DFT results

Li3LaBi2S6 (C2/m) by HSE06 -> theoretical band gap 2.74 eV
V3Mn4Fe (#123) by r2SCAN -> log moment slope with log volume 1.68, hydrostatic bulk modulus 89.0 GPa
SmCoB5O10 (#14) by r2SCAN+U -> mean spins with what they induce (Co) 3 μB
Rb2Zn3PtF12 (#166) by r2SCAN -> mean Bader charge (Rb) 0.94 e, mean Bader charge (Zn) 1.53 e, mean Bader charge (Pt) 2.01 e, mean Bader charge (F) -0.71 e
MgCu2ZrTe4 (#121) by PET-OMat-S (machine-learned potential) -> lowest optical phonon at the zone centre (negative if imaginary) 40.67 cm⁻¹
SrZrP2O8 (C2/m), on the lattice of BaZrP2O8 by TASK -> theoretical band gap 5.46 eV
Cu2MgMnS4 (#121) by r2SCAN -> mean on site force constant (Cu) 86 N/m, mean on site force constant (Mg) 101 N/m, mean on site force constant (Mn) 157 N/m, mean on site force constant (S) 129 N/m
diamond cubic Si (Fd-3m), B on Si's site next to C on Si's site by HSE06 (remark: shallow levels aren't counted) -> only stable charge -1 e
Mg3Ga3Si2SbO14 (#150) by PBEsol -> mean electron effective mass 0.37 electron masses
WCo3 (#187) by r2SCAN+DMFT at 600 K with a fixed double counting -> magnetic ions' share of the states at the poorer edge of the gap by DMFT, taken as 0 if there is no gap or a wide band sets it 0.00 %
HoFe6Ga6 (#71) by r2SCAN -> volume 14.1 Å³ per atom
LiTl2IrO6 (C2/m) by r2SCAN -> nearest neighbours (Ir–O) 1.93 Å, nearest neighbours (Li–O) 2.07 Å, nearest neighbours (Tl–O) 2.16 Å
HfZr2Ni2Pd2Sb4 (#6) by r2SCAN -> bulk modulus 114 GPa
SrCu2O2 (#141) by r2SCAN+rVV10 -> volume 14.3 Å³ per atom
KSbF6 (P42/mcm), electrons by r2SCAN + SOC -> Seebeck coefficient at 900 K (doping 1e+18 per cm³) -624 μV/K, Seebeck coefficient at 900 K (doping 1e+19 per cm³) -427 μV/K, Seebeck coefficient at 900 K (doping 1e+20 per cm³) -234 μV/K, Seebeck coefficient at 900 K (doping 1e+21 per cm³) -76 μV/K
MgSb2O6 (Pbcn) by r2SCAN+rVV10 -> theoretical least direct gap 2.46 eV [measured: MgSb2O6 (P42/mnm): optical gap = 4.05 eV (the middle of three measurements from 3.86 to 4.3 eV, at an unstated temperature)]
Ca4Bi2O9 (#14) by r2SCAN -> energy above hull 0.0 meV/atom, cohesive energy 4.82 eV/atom, density 5.83 g/cm³, formation energy with spin-orbit coupling -2.197 eV/atom
W3Ni2N (P4132), C substituting for N, 1 in 4 by r2SCAN+rVV10 -> substitution energy 0.98 eV
double perovskite Sr2YbSbO6 by r2SCAN -> net magnetic moment 0.10 μB per atom
Na2VO(P2O7) (P4bm) by r2SCAN+U -> quadrupole coupling size (V) 11.6 MHz, highest NQR line (V) 2.48 MHz, field gradient Vzz (P) 5.94 ×10²¹ V/m², field gradient's asymmetry (P) 0.62
Na2Ba6Mn2Ru2O17 (P63/mmc) by r2SCAN+U -> energy above hull 0.0 meV/atom, density 5.54 g/cm³
LiZnF4 (#14) by r2SCAN -> electrons per atom (filled shells, Zn 3d) 9.6, band centre from the valence band top (filled shells, Zn 3d) -4.54 eV, electrons per atom (filled shells, F 2p) 5.7, band centre from the valence band top (filled shells, F 2p) -1.76 eV
Li2Pt(OH)6 (P-3) by r2SCAN+rVV10 -> field gradient Vzz (Li) 0.029 ×10²¹ V/m², field gradient's asymmetry (Li) 0.00, quadrupole coupling size (Li) 0.028 MHz, highest NQR line (Li) 0.014 MHz, field gradient Vzz (O) -12.7 ×10²¹ V/m², field gradient's asymmetry (O) 0.77
CuInGa4Te8 (#111), T/K = 300 by r2SCAN+rVV10 -> frequency below which heat is carried (50%) 32 cm-1, frequency below which heat is carried (90%) 65 cm-1
Rb3LaSb2O8 (P-3m1) by r2SCAN -> energy above hull 59 meV/atom, cohesive energy 4.46 eV/atom, density 4.62 g/cm³, formation energy with spin-orbit coupling -2.032 eV/atom
(100) BaInP surface (#62), 7.6 Å thick by r2SCAN -> work function 3.23 eV
La2ScAlO6 (P21/c), Mg on Al's site by r2SCAN with HSE06 band edges -> unpaired electrons (charge +1) 0.00, unpaired electrons (charge 0) 1, unpaired electrons (charge -1) 0.00
Na3Mn2SbO6 (#12) by HSE06 -> theoretical smallest direct gap 2.722 eV, largest spin moment on one atom 4.564 μB
Pd4Pt (#87) by r2SCAN -> states at the Fermi level per eV per atom of its element (Pd 4d) 1.19, states at the Fermi level per eV per atom of its element (Pt 5d) 1.31
Sr2ZnBiP (#11) by r2SCAN and r2SCAN+rVV10 -> highest polar longitudinal frequency 386 cm-1
Sc3Ga5O12 (#230), Ga on the Sc site (Ga_Sc), at the allowed chemical potentials that minimize its formation energy by r2SCAN with HSE06 band edges -> formation energy with Fermi level at valence band top (charge 0) 1.41 eV, formation energy with Fermi level at valence band top (charge -1) 6.03 eV
Sr2Au3ZnSn4 (#115) by r2SCAN -> interband ε2 (3 eV) 15, interband ε2 (5 eV) 5.0